At the HISS level, Ag₃PoF (space group Pm3̄m) shows a calculated band gap of 0.00 eV.
According to DD-RSH-CAM, CsRbH₂Se₂ (space group P1) has a calculated band gap of 5.23 eV.
At the r2SCAN level, Zr₂Ti₄Cu₃N₃ (space group C2/c) shows a calculated band gap of 0.00 eV.
At the HSEsol level, Mo₂S₂SeTe (space group Cm) (+2% biaxial strain parallel to (100)) shows a calculated band gap of 0.83 eV.
At the LAK level, OsTe2 (space group Pa-3) shows a calculated band gap of 0.28 eV.
At the HSE06 level, Sr₂AcReO₆ (space group P1̄) shows a calculated band gap of 1.24 eV.
At the HSE06 level, AcNiF₆ (space group C2/m) shows a calculated band gap of 2.66 eV.
According to HSEsol, Ca₇Ag₁₆PtTe₁₆ (space group C2/m) has a calculated band gap of 0.97 eV.
At the LDA level, Cu₅Al₄ (space group I4/mmm) shows a calculated band gap of 0.00 eV.
According to r2SCAN+rVV10, KCmCl₄ (space group P1̄) has a calculated band gap of 4.14 eV.
According to GW (G₀W₀@r2SCAN), chalcopyrite GaAlAs2 (space group I-42d) has a calculated band gap of 2.32 eV.
At the TASK level, InGaSe₂I₂ (space group Cm) shows a calculated band gap of 2.08 eV.
According to r2SCAN, Zr₂TiN (space group Immm) has a calculated band gap of 0.00 eV.
According to rev-vdW-DF2, Pb₂CuO₂Cl₂ (space group I4/mmm) has a calculated band gap of 0.00 eV.
At the DD-r2SCANH with spin-orbit coupling level, Zn₈TeSe₂S₅ (space group I4̄) shows a calculated band gap of 3.08 eV.
According to HSE06@PBE, InAlPAs(100) (space group Pmn2₁) (10.2 Å thick film) has a calculated band gap of 1.74 eV.
According to r2SCAN, RbPu(AsO₄)₂ (space group P1̄) has a calculated band gap of 1.34 eV.
At the HSE06 level, Mg₂In₄Se₃S₅ (space group R3m) shows a calculated band gap of 2.27 eV.
At the HSE06 level, Ce₂NpPuP₄ (space group P2/m) shows a calculated band gap of 0.00 eV.
At the r2SCAN+U level, Ca₂NiMnO₆ (space group P312) shows a calculated band gap of 1.82 eV.
At the PBEsol+DMFT level, FePdPt₂ (space group P4/mmm) (-1.5% uniaxial strain parallel to [110]) shows a calculated band gap of 0.00 eV.
According to HSE06, Sr₃ZnRhO₆ (space group R3̄c) has a calculated band gap of 1.35 eV.
At the HSE06 level, Zr₃N₂ (space group R3̄m) shows a calculated band gap of 0.00 eV.
According to N12, Zn₄Ga₅Al₂ (space group C2/m) has a calculated band gap of 0.00 eV.
At the HSE06 level, Zr₂CoIr₃Si₄ (space group P4̄m2) shows a calculated band gap of 0.00 eV.
At the r2SCAN level, ZrNbMn₂FeZn (space group C2/m) shows a calculated band gap of 0.00 eV.
At the HSE06+D3 level, Hf2SSe3 (space group Pmn21) shows a calculated band gap of 1.28 eV. Experiment gives Hf2SSe3 (alloy, P-3m1) a band gap of 1.35 eV (300 K, optical absorption edge).
According to GW (G₀W₀@r2SCAN), RbPbIO₆ (space group P6₃22) has a calculated band gap of 3.73 eV.
According to HSE06, FrBrF₄ (space group Immm) has a calculated band gap of 5.15 eV.
According to HSE06, Pb₄(BO₃)₂(SO₄) (space group P2₁/c) has a calculated band gap of 4.21 eV. As measured, it has a band gap of 4.03 eV (monoclinic).
At the HSE06 level, YAu₃Ge (space group P4mm) shows a calculated band gap of 0.00 eV.
According to r2SCAN, Ba2YTaO6 (space group Fm-3m) has a calculated band gap of 4.00 eV. In experiments on it, the band gap is 4.6 eV (powder, diffuse reflectance).